{"formula": "Sc3PtC4", "sg": "Immm", "xc": "r²SCAN", "B0 [GPa]": 194}
{"formula": "ZrBi2", "sg": "I4/mcm", "xc": "r2SCAN+rVV10", "B0 [GPa]": 82}
{"formula": "Ca2HgCuP2", "sg": "P-6m2", "xc": "HSE", "B0 [GPa]": 60}
{"formula": "Ca2Ir2Si", "sg": "C2/c", "xc": "r²SCAN", "B0 [GPa]": 106}
{"formula": "TmPd15In4", "sg": "P4/mmm", "xc": "r²SCAN", "B0 [GPa]": 157}
{"formula": "Gd2MoO6", "sg": "I4_1/acd", "xc": "r2SCAN+U", "B0 [GPa]": 120}
{"formula": "BaPbTe2", "sg": "R-3m", "xc": "LDA", "B0 [GPa]": 41}
{"formula": "NbSiO4", "sg": "Amm2", "xc": "r²SCAN", "B0 [GPa]": 132}
{"formula": "Y3In3ZrSe8", "sg": "R-3m", "xc": "r2SCAN+rVV10", "B0 [GPa]": 37}
{"formula": "La3Zn2Ga", "sg": "P4/mmm", "xc": "r²SCAN", "B0 [GPa]": 50}
{"formula": "Re2C", "sg": "P6_3/mmc", "xc": "PET-OMat, Reuss's bound at 300 K, on a structure that the potential relaxed and DFT didn't", "B0 [GPa]": 369, "measured": "bulk modulus = 375 GPa (single crystal, single-crystal XRD under compression)"}
{"formula": "NbFeB3", "sg": "Cmcm", "xc": "r²SCAN", "B0 [GPa]": 254}
{"formula": "Ti3Ir", "sg": "P4/mmm", "xc": "HSE", "B0 [GPa]": 182}
{"formula": "CaIn2P2", "sg": "P6_3/mmc", "xc": "r²SCAN", "B0 [GPa]": 60}
{"formula": "Pd2AuGa", "sg": "P4/mmm", "xc": "r²SCAN", "B0 [GPa]": 165}
{"formula": "Ti5Ga3O", "sg": "P6_3/mcm", "xc": "r²SCAN", "B0 [GPa]": 144}
{"formula": "Ir4Bi4TeSe3", "sg": "R3", "xc": "GGA-PBEsol", "B0 [GPa]": 132}
{"formula": "Hf3PdZn2", "sg": "P4mm", "xc": "r²SCAN", "B0 [GPa]": 132}
{"formula": "Fe7Mn3", "sg": "P3m1", "xc": "MEAM (force field)", "B0 [GPa]": 162}
{"formula": "Mn2Fe3Ga3", "sg": "C2/m", "xc": "r²SCAN", "B0 [GPa]": 106}
{"formula": "ZnCdS4", "sg": "P2_1/c", "xc": "SevenNet-l3i5 (machine-learned potential)", "B0 [GPa]": 57}
{"formula": "Sr2BeSi2O7", "sg": "P-421m", "xc": "r²SCAN", "B0 [GPa]": 113}
{"formula": "AgSbSn2", "sg": "P4/mmm", "xc": "GGA-PBEsol", "B0 [GPa]": 66}
{"formula": "La3Mg4Ge4", "sg": "Immm", "xc": "r²SCAN", "B0 [GPa]": 61}
{"formula": "Pd2Au3Ga2", "sg": "C2/m", "xc": "r²SCAN", "B0 [GPa]": 128}
{"formula": "TaNb5", "sg": "Cmmm", "xc": "r²SCAN", "B0 [GPa]": 179}
{"formula": "Zn2TaN3", "sg": "Cmc21", "xc": "r²SCAN", "B0 [GPa]": 157}
{"formula": "MgZr3As", "sg": "Pm-3m", "xc": "vdW-DF-cx", "B0 [GPa]": 91}
{"formula": "LiHf4InC2", "sg": "P-6m2", "xc": "SevenNet-0 (machine-learned potential)", "B0 [GPa]": 95}
{"formula": "Sr2AuO2I", "sg": "R-3m", "xc": "MACE-MPA-0 (machine-learned potential)", "B0 [GPa]": 40}
{"formula": "YRh2Ga", "sg": "Fm-3m", "xc": "r²SCAN", "B0 [GPa]": 152}
{"formula": "SrAgZn2Al", "sg": "Imm2", "xc": "r²SCAN", "B0 [GPa]": 59}